First-principles data

1. ZnHf3N2 (space group P63/mmc): r2SCAN B_0 182 GPa
2. triclinic C9H6EuN3O7 (space group No. 2): r2SCAN+rVV10 elastic stiffness C45 0.8 GPa, elastic stiffness C46 4.4 GPa, elastic stiffness C56 0.1 GPa
3. K2TiSnO6 (space group P4mm), Pb substituting for Sn, 1 in 4: r2SCAN a 3.743 Å, unit-cell edge length c 11.40 Å, average distance from the dopant site to its 5 nearest neighbors 2.119 Å, relative change in volume per atom 1.138 %
4. orthorhombic AsBa2 (space group No. 36): r2SCAN+rVV10 theoretical energy gap 0.31 eV
5. cubic ordered Mg0.75Zn0.25O (space group No. 215), zinc self-interstitial, in the growth that favours it most: r2SCAN with HSE06 band edges energy of defect formation with the Fermi level at the gap centre 1.75 eV
6. cubic CaO3Si perovskite, substitutional palladium impurity at the silicon site, 12.5% Pd: B1WC theoretical largest eigenvalue gap in the neighborhood of the Fermi level 3.040 eV, theoretical electronic gap between occupied and empty levels 2.817 eV
7. monoclinic Br6Cs2Cu2Pb (space group No. 12): r2SCAN+rVV10 energy above the convex hull 40 meV/atom, atomisation energy per atom 3.13 eV atom⁻¹, density 4.76 g/cm3, formation energy with SOC -1.122 eV atom⁻¹
8. monoclinic BaH2O4Sn2(100) surface (space group No. 11), top layer O, then H: r2SCAN+rVV10 surface energy σ 0.40 J/m²
9. YCuHfS4 (space group Imma), (001) surface, ending in Cu over 2 S and, on the other side, ending in Hf2S4 over Cu: r2SCAN mean specific surface energy 0.66 J/m², E_SS − E_V (filled surface states) 0.33 eV, mean direction-averaged surface stress (tensile positive) -0.6 N/m
10. rhombohedral AgBa6N (space group No. 148): r2SCAN worst-axis ρ_0λ 57.6 ×10⁻¹⁶ Ω m², spin polarization of the current 49 %
11. monoclinic BaInPt (space group No. 12): r2SCAN Fermi-level density of states 0.63 per eV per atom
12. SrSnSb2O8 (space group C2/m): HSE06 density 5.062 g/cm3, average distance from each atom to its closest neighbor 1.937 Å, a 8.408 Å, unit-cell edge length b 5.905 Å, unit-cell edge length c 7.642 Å, conventional-cell β 92.21 deg
13. tetragonal Cu2GeS4Sr (space group No. 121): r2SCAN density 4.23 g/cm3, energy relative to competing phases 48 meV/atom, atomisation energy per atom 4.06 eV atom⁻¹ [measured: Cu2GeS4Sr (trigonal): density 4 g/cm³ (directly measured, not X-ray)]
14. tetragonal Ba2FFeO3(001) surface (space group No. 129), top layer F, then Ba, from the bulk band edges: HSE06 VBM depth below vacuum 4.42 eV
15. P-43m Cu3NbSe4(100) on Pnma Nd2S3(100): r2SCAN+rVV10 minimum atom–atom distance between film and substrate 2.27 Å
16. tetragonal IrNiO6Pa (space group No. 102): HSE06 theoretical smallest direct band-gap energy E_g,dir 1.67 eV
17. orthorhombic Br7Ce2Na2 (space group No. 44): r2SCAN+U shifted to the HSE06 gap long-wavelength index of refraction 2.33, ε_inf 5.41, refractive index at a wavelength of 589 nm 2.36, long-wavelength birefringence 0.751, birefringence value (Δn) at λ = 589 nm 1.358, lowest photon energy with direct absorption coefficient α_dir ≥ 1 μm⁻¹ 1.19 eV
18. rhombohedral RbNdS2(10-11) on a monoclinic Ba3P14(10-1) substrate: r2SCAN+rVV10 work of separation W_sep 0.58 J/m², minimum atom–atom distance between film and substrate 2.98 Å, interfacial dipole shift -0.88 eV
19. orthorhombic LaO3Ti: PBEsol average volume per atom 12.1 A^3/atom [measured: volume 12.52 Å³/atom (diffraction)]
20. rhombohedral Ba2CeO6Po (space group No. 148): r2SCAN hole effective mass m_h* in the (001) plane 1.1 mₑ, c-axis hole effective mass 0.93 mₑ
21. diamond cubic Si, phosphorus substitutional complexed with a phosphorus substitutional: HSE06 E_bind for p-type limit, E_F = E_v (energy released on pairing) -0.90 eV, E_bind for E_F = E_v + E_g/2 (energy released on pairing) -0.75 eV, E_bind for n-type limit, E_F = E_c (energy released on pairing) 0.30 eV, E_bind for neutral defects (energy released on pairing) 0.30 eV
22. ZnGa2O4(001) (spinel structure)–Ni(111) interface: r2SCAN+rVV10 with HSE06 band edges n-type barrier height 1.17 eV
23. cubic Ba2IrNiO6 (space group No. 225), at 300 K: r2SCAN+U ω at 50% κ_ph accumulation (100 nm grains) 80 cm-1, ω at 90% κ_ph accumulation (100 nm grains) 175 cm-1
24. orthorhombic Cu2S2SeSi (space group No. 44): r2SCAN average volume per atom 18.5 A^3/atom
25. marcasite FeTe2: OFR2 m_spin(Fe) 0.00 μB
26. Mn5Co6Ga (space group P-3m1): r2SCAN density 8.30 g/cm3, energy relative to competing phases 48 meV/atom, atomisation energy per atom 4.10 eV atom⁻¹, total density of states (TDOS) at E_F 0.63 per eV per atom
27. monoclinic Ca2O6SbY (space group No. 7): r2SCAN ε(0) 21.4
28. monoclinic Cl6Pb4Se (space group No. 8): r2SCAN+rVV10 shifted to the HSE06 gap lowest photon energy with direct absorption coefficient α_dir ≥ 1 μm⁻¹ 3.07 eV, theoretical absorption onset energy minus bandgap 0.22 eV, lowest photon energy with direct absorption coefficient α_dir ≥ 10 μm⁻¹ 3.65 eV, linear absorption coefficient (direct transitions, 589 nm) 0.00 per μm, ideal solar cell efficiency η (thickness L = 0.5 μm, direct absorption) 4.1 %
29. tetragonal CaCoF6Fe (space group No. 102): r2SCAN+U magnetic Curie temperature 31 K, magnetic transition temperature (MFA) 50 K, Curie–Weiss temperature -47 K, spin-wave bandwidth 8.6 meV, magnon stiffness 97 meV Å², exchange constant A 0.33 pJ/m
30. tetragonal AgPt4Zn5 (space group No. 123): r2SCAN Pt 5d contribution to N(E_F) in states per eV per Pt atom 0.17, Ag 4d contribution to N(E_F) in states per eV per Ag atom 0.040, Zn 3d contribution to N(E_F) in states per eV per Zn atom 0.007
31. L12 AgPd3: HSE06 average volume per atom 15.5 A^3/atom
32. hexagonal InLuO3 (space group No. 185): r2SCANh ε_inf 3.93, lowest Γ-point optical vibrational wavenumber 62 cm-1, highest phonon frequency at Γ with the non-analytical term correction 659 cm-1